Simulation summary

r²SCAN and r²SCAN+rVV10 run on trigonal HgTe (space group No. 154) finished: static dielectric constant ε_0 = 33 [measured: HgTe (zincblende, F-43m): static permittivity 20.5 (300 K)]
PBEsol run on monoclinic RbTlTeSe₄ (space group No. 8), lattice parameters set to KTlTeSe₄ values (remark: doubtful) finished: static dielectric constant ε_0 = 29
PBE run on Ba2TbNbO6 (space group I4/m) finished: static dielectric constant ε_0 = 56 [measured: Ba(Tb0.5Nb0.5)O3 (alloy, perovskite): static permittivity 39 (ceramic, at microwave frequencies)]
r2SCAN run on AlPO4 (space group P21) finished: static dielectric constant ε_0 = 4 [measured: AlPO4 (phase not stated): static permittivity 3 (microwave dielectric ceramic)]
r2SCAN run on rhombohedral Ba₄N₂HI (space group No. 166), +2.25% axial strain in the [0001] direction finished: static dielectric constant ε_0 = 56
r2SCAN run on tetragonal SrAgSCl (space group No. 129) finished: static dielectric constant ε_0 = 31
PBEsol run on Mg2GeO4 (space group Cmc21) finished: static dielectric constant ε_0 = 20
r²SCAN and r²SCAN+rVV10 run on Tl2Te3 (space group C2/c) finished: static dielectric constant ε_0 = 66
PBEsol run on tetragonal SrTa₂O₆ (space group No. 123) finished: static dielectric constant ε_0 = 79 [measured: SrTa2O6 (phase not stated): static permittivity 110]
PBEsol run on monoclinic ordered SrZr₀.₅Ti₀.₅O₃ (space group No. 12) finished: static dielectric constant ε_0 = 80
r²SCAN+D3(BJ)-ATM run on tetragonal CsK₄CuO₂Se (space group No. 123) finished: static dielectric constant ε_0 = 8
PBEsol run on α-quartz GeO2 (space group P3121), +6.75% shear strain between [1-100] and [11-20] finished: static dielectric constant ε_0 = 6 [measured: unstrained GeO2 (P42/mnm): static permittivity 14.5 (single crystal, in the basal plane, infrared reflectance)]